Simulation summary

LaPbO2Cl (space group P21/m); SevenNet-0+D3(BJ) (machine-learned potential); formation energy: -2.45 eV per atom
Al3La (space group #59); vdW-DF2; formation energy: -0.45 eV per atom [experimental value: Al3La (P63/mmc): formation enthalpy = -176 kJ/mol (powder, direct calorimetry)]
B4NbTa2Zr (space group #25); r2SCAN; formation energy: -0.83 eV per atom
GeSe2SiY4 (space group #65); PBEsol; formation energy: -1.43 eV per atom
Ag5Cu4 (space group #139); MACE-MPA-0 (machine-learned potential); formation energy: 0.10 eV per atom
Ti2Pt9Ga (space group P4/mmm); r2SCAN; formation energy: -0.80 eV per atom
BaCa2CuO8Si2 (space group #164); r2SCAN; formation energy: -2.87 eV per atom
AlAsGa4P4 (space group #44); LDA; formation energy: -0.42 eV per atom
GeSb2Te4 (space group #119); GAM; formation energy: 0.11 eV per atom [experimental value: GeSb2Te4 (phase not stated): formation enthalpy = -92 kJ/mol]
OSn (space group #159); r2SCAN+rVV10; formation energy: -1.34 eV per atom [experimental value: OSn (P4/nmm): formation enthalpy = -1.481 eV/atom (298 K)]
chalcopyrite As2GeZn; WC; formation energy: -0.08 eV per atom [experimental value: formation enthalpy = -73.2 kJ/mol, or -0.19 eV/atom]
Al4AsIn3Sb6 (space group #160); WC (remark: doubtful: it includes the strain energy of another functional's geometry); formation energy: -0.12 eV per atom
LiNb3 (space group #123); PBEsol; formation energy: 0.09 eV per atom
CoO6Sr3Zn (space group #15); r2SCAN+U; formation energy: -2.34 eV per atom
C5H5Br2N (space group #29); r2SCAN+rVV10; formation energy: -0.08 eV per atom
In8P5Sb3 (space group #6); PET-OMAD-S (machine-learned potential); formation energy: -0.12 eV per atom
B2Ni4PtS (space group #140); r2SCAN; formation energy: -0.06 eV per atom
CuMo3 (space group #65); LDA; formation energy: 0.15 eV per atom
AuBa2La (space group #123); r2SCAN; formation energy: -0.26 eV per atom
Ag2Ca2Mg3 (space group #12); r2SCAN; formation energy: -0.23 eV per atom
B2VW (space group #38); r2SCAN; formation energy: -0.70 eV per atom
BNZr3 (space group #148); SevenNet-l3i5 (machine-learned potential); formation energy: -0.92 eV per atom
V3ZnC2 (space group P63/mmc); PET-MAD-S 1.6 (machine-learned potential); formation energy: -0.54 eV per atom
HfS6Te2 (space group #12); r2SCAN+rVV10; formation energy: -0.54 eV per atom
CaIrZn (space group Imma); r2SCAN; formation energy: -0.48 eV per atom
CoNbZr (space group #70); r2SCAN; formation energy: -0.09 eV per atom
CaMgZn2O2S2 (space group P3m1), 1 + 1 superlattice; PBEsol; formation energy: -1.72 eV per atom
AsBe2Ge2P3 (space group #5); HSE06; formation energy: -0.32 eV per atom
BiLuO4 (space group #15); PBEsol; formation energy: -2.05 eV per atom
TiGeSi (space group Cmcm); r2SCAN; formation energy: -0.47 eV per atom
As2Cd2PSbSi2 (space group #5); SevenNet-l3i5 (machine-learned potential); formation energy: -0.09 eV per atom
MgV2Pt9 (space group P4/mmm); r2SCAN; formation energy: -0.58 eV per atom